Calculated properties

Calculations on Ba2BiTe in Cmcm with r2SCAN+rVV10 yield a mean atomic volume of 42.7 Å³/atom.
With MACE-MPA-0 (machine-learned potential), we obtain for SrMg2Ti2O7 in Imm2 a mean atomic volume of 11.6 Å³/atom.
Calculations on Ra2TeF2 in I4/mmm with r2SCAN+D3(BJ)-ATM yield a mean atomic volume of 28.9 Å³/atom.
Calculations on Hf2Mn3Ga in R-3m (+1% (0001) biaxial strain) with r²SCAN yield a mean atomic volume of 14.5 Å³/atom.
With HSE06, we obtain for BaPdGe3 in Fmm2 a mean atomic volume of 21.7 Å³/atom.
With r²SCAN, we obtain for Ba5In3HfNb3O18 in C2/m a mean atomic volume of 14.2 Å³/atom.
With r²SCAN, we obtain for umangite (Cu3Se2) a mean atomic volume of 17.3 Å³/atom. Experimentally, it has a volume of 17.54 Å³/atom (diffraction).
Calculations on TaAu2 in I4/mmm with r²SCAN yield a mean atomic volume of 17.4 Å³/atom.
With r²SCAN, we obtain for Lu3CuGeS7 in P63 (at 2.5 GPa) a mean atomic volume of 19.1 Å³/atom.
With r2SCAN0, we obtain for xenotime yttrium orthophosphate a mean atomic volume of 11.8 Å³/atom. In experiments on it, the volume is 11.87 Å³/atom (diffraction).
Calculations on BiSc3Te2 in Immm with r2SCAN+rVV10 yield a mean atomic volume of 25.8 Å³/atom.
Calculations on RhV2Se4 in C2/m with r²SCAN yield a mean atomic volume of 18.7 Å³/atom.
Calculations on RhAl3 in C2/c with N12 yield a mean atomic volume of 14.4 Å³/atom.
Calculations on HoUSe4 in C2/m with r2SCAN+rVV10 yield a mean atomic volume of 29.6 Å³/atom.
Calculations on Cd5ZnS2Te4 in Cm with r²SCAN yield a mean atomic volume of 30.5 Å³/atom.
With r2SCAN+rVV10, we obtain for In2SiSeS2 in C2/m a mean atomic volume of 26.1 Å³/atom.
With r2SCAN+rVV10, we obtain for ThPtSn in F-43m a mean atomic volume of 25.9 Å³/atom.
With r2SCANh, we obtain for TiB2O5 in Amm2 a mean atomic volume of 10.5 Å³/atom.
With SG4, we obtain for Pt2ZnAu in C2/c a mean atomic volume of 15.1 Å³/atom.
Calculations on Nb2AuC in P6_3/mmc with r²SCAN yield a mean atomic volume of 15.0 Å³/atom.
Calculations on Tl2HfBr2I4 in C2/m with LDA yield a mean atomic volume of 32.4 Å³/atom.
Calculations on ZrPt12In3 in P4/mmm with r²SCAN yield a mean atomic volume of 16.2 Å³/atom.
Calculations on InScAl3N5 in R3m with r²SCAN yield a mean atomic volume of 12.2 Å³/atom.
With r2SCAN+rVV10, we obtain for silver antimony disulfide (AgSbS2) in Pnma a mean atomic volume of 23.2 Å³/atom. Experiment gives AgSbS2 (C2/c) a volume of 23.17 Å³/atom (diffraction).
Calculations on Cs2CuGaAt6 in Cm with r2SCAN+rVV10 yield a mean atomic volume of 43.7 Å³/atom.
With PBEsol, we obtain for chalcopyrite silver indium ditelluride (+0.5% (100) biaxial strain) a mean atomic volume of 33.1 Å³/atom. In experiments on unstrained AgInTe2 (I-42d), the volume is 33.02 Å³/atom (diffraction).
With r2SCAN+U, we obtain for Ce2AlVO6 in P21/c a mean atomic volume of 11.4 Å³/atom.
With r²SCAN, we obtain for Gd2SiO4Te in Pbcm a mean atomic volume of 15.2 Å³/atom. Experiment gives it a volume of 15.05 Å³/atom (153 K, diffraction).
Calculations on Sc2RhPtGa4 in Amm2 with r²SCAN yield a mean atomic volume of 16.7 Å³/atom.
With r2SCAN+SOC, we obtain for In5Ga3As8 in C2/m a mean atomic volume of 21.4 Å³/atom.
Calculations on LaCo6Si4 in P-6m2 with r²SCAN yield a mean atomic volume of 12.6 Å³/atom.
Calculations on GeTe in P63mc with r2SCAN+rVV10 yield a mean atomic volume of 37.4 Å³/atom. Experiment gives GeTe (Fm-3m) a volume of 27.27 Å³/atom (diffraction).